formula; space group; system; method; result; measured
Nb3V3Sn2; R32, rhombohedral; -; r²SCAN; "energy above the hull (EAH) 42 meV per atom; atomization energy per atom 5.12 eV atom⁻¹; DOS(EF) 0.76 per eV per atom; unenhanced Sommerfeld coefficient γ 14.32 mJ/(mol K²); density ρ 8.10 g/cm3; E_form (SOC) -0.146 eV atom⁻¹"; -
Ca2Au; C2/m; -; r²SCAN; "energy above the hull (EAH) 35 meV per atom; atomization energy per atom 3.14 eV atom⁻¹; DOS(EF) 0.73 per eV per atom; unenhanced Sommerfeld coefficient γ 5.13 mJ/(mol K²); density ρ 4.96 g/cm3; E_form (SOC) -0.622 eV atom⁻¹"; -
LuAgTe2; P3m1, trigonal; -; r2SCAN, harmonic, at constant volume; Cv (r2SCAN, harmonic, T = 298 K) 98.0 J/(mol K); -
ZrMo2N4; Pbcm; -; PET-MAD, harmonic, on a structure that the potential relaxed and DFT didn't; "upper-to-lower edge frequency ratio of the lowest phonon band gap (machine-learning potential, 1 if no gap) 1.26; EZP (ML potential) 79.1 meV per atom; vibrational entropy at 298 K from a machine-learning potential 100.8 J/(mol K)"; -
CaAu2In; Fm-3m; -; r²SCAN; "lowest Γ-point phonon frequency excluding acoustic modes (imaginary reported as negative) 54.42 cm-1; mean linear thermal expansivity at 300 K 29.00 ppm/K; mode-averaged Grüneisen parameter at T = 300 K 3.257; molar heat capacity at constant pressure and 300 K 106.84 J/(mol K); entropy (298.15 K) 210.28 J/(mol K)"; -
Y6Rh2N; P21/c; -; r²SCAN; "energy above the hull (EAH) 34 meV per atom; atomization energy per atom 5.35 eV atom⁻¹; DOS(EF) 0.79 per eV per atom; unenhanced Sommerfeld coefficient γ 16.74 mJ/(mol K²); density ρ 5.88 g/cm3"; -
Cr3FeRh4; I4/mmm; -; r²SCAN; "atomization energy per atom 4.78 eV atom⁻¹; DOS(EF) 0.94 per eV per atom; unenhanced Sommerfeld coefficient γ 17.84 mJ/(mol K²); density ρ 9.65 g/cm3"; -
Zr5Sb4; P63/mcm; -; r2SCAN, harmonic; "edge wavenumber ratio ν_high/ν_low for the first gap in the r2SCAN lattice vibration spectrum (1 in the absence of a gap) 1; r2SCAN ZPE 25.9 meV per atom; harmonic vibrational entropy at 298 K from r2SCAN 333.9 J/(mol K)"; -
Y6Mg9Co2; Pnnm, orthorhombic; -; r²SCAN; "energy above the hull (EAH) 8 meV per atom; atomization energy per atom 3.02 eV atom⁻¹; DOS(EF) 0.73 per eV per atom; unenhanced Sommerfeld coefficient γ 29.2 mJ/(mol K²); density ρ 3.45 g/cm3"; -
InNbTe2; P-6m2; -; r2SCAN+rVV10; "energy above the hull (EAH) 105 meV per atom; atomization energy per atom 3.98 eV atom⁻¹; DOS(EF) 0.49 per eV per atom; unenhanced Sommerfeld coefficient γ 4.60 mJ/(mol K²); density ρ 6.74 g/cm3; E_form (SOC) -0.372 eV atom⁻¹"; -
CoFe4; C2/m, monoclinic; -; PBEsol+DMFT; Sommerfeld coefficient 39.500 mJ/(mol K²); -
Ca7MgZn2; I4/mmm, tetragonal; -; r²SCAN; "energy above the hull (EAH) 84 meV per atom; atomization energy per atom 1.96 eV atom⁻¹; DOS(EF) 0.72 per eV per atom; unenhanced Sommerfeld coefficient γ 17.1 mJ/(mol K²); density ρ 2.12 g/cm3"; -
Hf6MoIn5; Cmmm; -; r²SCAN; "energy above the hull (EAH) 53 meV per atom; atomization energy per atom 4.86 eV atom⁻¹; DOS(EF) 0.61 per eV per atom; unenhanced Sommerfeld coefficient γ 17.2 mJ/(mol K²); density ρ 11.55 g/cm3; E_form (SOC) -0.213 eV atom⁻¹"; -
ordered Mg0.75Cd0.25Te; P-43m, cubic; -; r2SCAN+rVV10; "phonon entropy at 50 K 15.6 J/(mol K); phonon entropy at 100 K 34.4 J/(mol K); phonon entropy at 200 K 62.2 J/(mol K); phonon entropy at 298 K 80.6 J/(mol K); phonon entropy at 600 K 114.4 J/(mol K); phonon entropy at 1000 K 139.6 J/(mol K)"; -
SrHf3N4; P63/mmc, hexagonal; -; r²SCAN; "energy above the hull (EAH) 14 meV per atom; atomization energy per atom 6.76 eV atom⁻¹; DOS(EF) 0.20 per eV per atom; unenhanced Sommerfeld coefficient γ 3.76 mJ/(mol K²); density ρ 11.02 g/cm3; E_form (SOC) -1.753 eV atom⁻¹"; -
ZrTiPd; P4/nmm, tetragonal; -1.6% biaxial strain in the (001) plane; PBEsol+DMFT; Sommerfeld coefficient 9.924 mJ/(mol K²); -
rubidium iodide (RbI); P63/mmc, hexagonal; -; r²SCAN; entropy (298.15 K) 117.84 J/(mol K); RbI (Fm-3m): standard entropy 118 J/(mol K) (298.15 K, evaluated compilation)
Heusler Fe2VSi; -; -; r²SCAN; "phonon entropy at 50 K 2.0 J/(mol K); phonon entropy at 100 K 16.0 J/(mol K); phonon entropy at 200 K 55.2 J/(mol K); phonon entropy at 298 K 87.6 J/(mol K); phonon entropy at 600 K 152.4 J/(mol K); phonon entropy at 1000 K 202.4 J/(mol K)"; -
Ti3SnO8; C222; -; r²SCAN; "mean linear thermal expansivity at 300 K 3.512 ppm/K; mode-averaged Grüneisen parameter at T = 300 K 0.776; molar heat capacity at constant pressure and 300 K 221.3 J/(mol K); entropy (298.15 K) 202.8 J/(mol K)"; -
1T-NbSe2; P-3m1; -2.4% uniaxial strain along [1-100]; PBEsol+DMFT; Sommerfeld coefficient 4.386 mJ/(mol K²); NbSe2 (P63/mmc): Sommerfeld coefficient 19.08 mJ/(mol K²) (from 0.6 to 10 K, by relaxation calorimetry, on a single crystal)
K2PtCl6-type rubidium hexachlorozirconate (Rb2ZrCl6); -; -; r2SCAN+rVV10; "CV,m at 50 K 104.4 J/(mol K); CV,m at 100 K 160.2 J/(mol K); CV,m at 200 K 200.7 J/(mol K); CV,m at 298 K 212.4 J/(mol K); CV,m at 600 K 221.4 J/(mol K); CV,m at 1000 K 223.2 J/(mol K)"; -
FeSi3; P21/m, monoclinic; -; r²SCAN; "energy above the hull (EAH) 127 meV per atom; atomization energy per atom 4.75 eV atom⁻¹; DOS(EF) 0.13 per eV per atom; unenhanced Sommerfeld coefficient γ 1.24 mJ/(mol K²); density ρ 4.27 g/cm3"; -
Ca2TiIr4Si3; P-4m2, tetragonal; -; r²SCAN; "energy above the hull (EAH) 0.0 meV per atom; atomization energy per atom 6.12 eV atom⁻¹; DOS(EF) 0.41 per eV per atom; unenhanced Sommerfeld coefficient γ 9.7 mJ/(mol K²); density ρ 9.48 g/cm3; E_form (SOC) -0.964 eV atom⁻¹"; -
rhodium aluminide (RhAl); P213, cubic; -; PBEsol+DMFT; Sommerfeld coefficient 0.582 mJ/(mol K²); -